We ran DFT-PBEsol on fluorite-type AuGa2 (+1.2% uniaxial deformation along [001]) and found that its atomic volume is 19 Å^3/atom. Experimentally, unstrained AuGa2 (Fm-3m) has a volume of 18.57 Å³/atom (diffraction).

When ScInGa2O6 (No. 187) (SL with (m, n) = (2, 2)) is calculated with DFT (LDA), the atomic volume is 11 Å^3/atom.

We ran GFN1-xTB (tight binding) on InP ((111) in-plane biaxial strain of +1.5%) and found that its atomic volume is 27 Å^3/atom. In the lab, unstrained InP (F-43m) shows a volume of 25.27 Å³/atom (diffraction).

When La2Se3 (No. 164) is calculated with DFT-PBE, the atomic volume is 31 Å^3/atom.

When NaScAs2O7 (C2) is calculated with r2SCAN+rVV10, the atomic volume is 13 Å^3/atom.

We ran PET-OMAD-S (machine-learned potential) on Li3As (No. 194) and found that its atomic volume is 16 Å^3/atom. In the lab, it shows a volume of 16.27 Å³/atom (diffraction).

When LiAgGe (No. 194) is calculated with DFT-r2SCAN, the atomic volume is 17 Å^3/atom.

We ran SCAN on half-Heusler HfNiSn (F-43m) and found that its atomic volume is 18 Å^3/atom. In experiments on HfNiSn (F-43m), the volume is 18.77 Å³/atom (diffraction).

When ReMnAl4 (No. 181) is calculated with DFT-r2SCAN, the atomic volume is 14 Å^3/atom.

When MoS4 (R-3) is calculated with DFT-r2SCAN, the atomic volume is 24 Å^3/atom.

We ran r2SCAN+rVV10 on K2MgSnSe4 (I-42m) and found that its atomic volume is 27 Å^3/atom.

We ran r2SCAN+rVV10 on Na2Ba2OTe2 (I4/mmm) and found that its atomic volume is 30 Å^3/atom.

When wurtzite GaN (P63mc) (at 12 GPa) is calculated with DFT-PBEsol, the atomic volume is 11 Å^3/atom. Measurements on GaN (P63mc) at ambient pressure find a volume of 11.52 Å³/atom (diffraction).

When Cs2AgCl4 (I4/mmm) is calculated with HSEsol, the atomic volume is 32 Å^3/atom.

When CaB3O5F (No. 4) is calculated with DFT-r2SCAN, the atomic volume is 11 Å^3/atom.

When AgSn (No. 164) is calculated with DFT-r2SCAN, the atomic volume is 22 Å^3/atom.

When WTaGe2Si2 (No. 123) is calculated with DFT-PBE, the atomic volume is 15 Å^3/atom.

We ran DFT-PBE on LiBO (Imma) and found that its atomic volume is 8 Å^3/atom.

We ran r2SCAN+rVV10 on BaPbF6 (C2/m) and found that its atomic volume is 15 Å^3/atom. Measurements on BaPbF6 (R-3m) find a volume of 15.08 Å³/atom (diffraction).

When U(BO3)2 (No. 164) is calculated with r2SCAN+rVV10, the atomic volume is 14 Å^3/atom. When U(BO3)2 (C2) is measured, the volume is 12.88 Å³/atom (296 K, diffraction).

When Hf5Ge3Te4 (No. 164) is calculated with r2SCAN+rVV10, the atomic volume is 25 Å^3/atom.

We ran r2SCAN+rVV10 on CuAu-ordered In0.5Ga0.5Sb and found that its atomic volume is 32 Å^3/atom.

When NaScS2 (I41/amd) is calculated with DFT-r2SCAN, the atomic volume is 20 Å^3/atom.

We ran DFT-PBE on B1 CsF and found that its atomic volume is 28 Å^3/atom. In experiments on it, the volume is 27.11 Å³/atom (diffraction).

We ran DFT-PBE on w-BN (P63mc) (-3.6% biaxial strain in the (10-10) plane) and found that its atomic volume is 6 Å^3/atom. Experiment gives unstrained BN (F-43m) a volume of 5.91 Å³/atom (diffraction).

When carobbiite (KF) is calculated with DFT-r2SCAN, the atomic volume is 19 Å^3/atom. Measurements on KF (Fm-3m) find a volume of 19.11 Å³/atom (diffraction).

When Al2PSb (P3m1) (at 2 GPa) is calculated with DFT-PBE, the atomic volume is 24 Å^3/atom.

When RhCdH3 (No. 221) is calculated with DFT-r2SCAN, the atomic volume is 9 Å^3/atom.

We ran r2SCAN+D4 on Cu2SO4 (No. 70) and found that its atomic volume is 12 Å^3/atom.

When GeTe (Pmc21) is calculated with r2SCAN+D4, the atomic volume is 28 Å^3/atom. Measurements on GeTe (Fm-3m) find a volume of 27.27 Å³/atom (diffraction).

We ran DFT-PBEsol on half-Heusler HfNiSi (under 8 GPa) and found that its atomic volume is 15 Å^3/atom.

We ran DFT-r2SCAN on Ni6GaP2 (No. 189) and found that its atomic volume is 11 Å^3/atom.